{"compound": "double perovskite Ba₂MnWO₆", "space_group": "Fm3̄m", "method": "r²SCAN, at 300 K with vibrations", "volume at 300 K with vibrations by r2SCAN [Å³ per atom]": 13.98}
{"compound": "Sc₆Fe₁₆Ga₇Ge", "space_group": "Fm3̄m", "method": "r²SCAN, at 300 K with vibrations", "volume at 300 K with vibrations by r2SCAN [Å³ per atom]": 14.95}
{"compound": "ZnAl₂GeN₄", "space_group": "I4̄2m", "method": "r²SCAN+rVV10, at 300 K with vibrations", "volume at 300 K with vibrations by r2SCAN [Å³ per atom]": 10.90}
{"compound": "MgCo₂O₄", "space_group": "P4₁22", "method": "r²SCAN, at 300 K with vibrations", "volume at 300 K with vibrations by r2SCAN [Å³ per atom]": 9.75}
{"compound": "V₈Ni", "space_group": "I4/mmm", "method": "r²SCAN, at 300 K with vibrations", "volume at 300 K with vibrations by r2SCAN [Å³ per atom]": 12.99}
{"compound": "BaCeO3", "space_group": "Pnma", "method": "r²SCAN, at 300 K with vibrations", "volume at 300 K with vibrations by r2SCAN [Å³ per atom]": 17.33, "measured": "volume 17.02 Å³/atom (298 K, diffraction)"}
{"compound": "CuIn₂PS₂", "space_group": "I4̄m2", "method": "r²SCAN+rVV10, at 300 K with vibrations", "volume at 300 K with vibrations by r2SCAN [Å³ per atom]": 22.62}
{"compound": "CdTi3N2", "space_group": "P63/mmc", "method": "r²SCAN, at 300 K with vibrations", "volume at 300 K with vibrations by r2SCAN [Å³ per atom]": 12.82}
{"compound": "L12 TaRh₃", "method": "r²SCAN, at 300 K with vibrations", "volume at 300 K with vibrations by r2SCAN [Å³ per atom]": 14.53, "measured": "volume 14.38 Å³/atom (diffraction)"}
{"compound": "ordered ZrGe₀.₂₅Si₀.₇₅", "space_group": "P2₁/m", "method": "r²SCAN, at 300 K with vibrations", "volume at 300 K with vibrations by r2SCAN [Å³ per atom]": 18.09}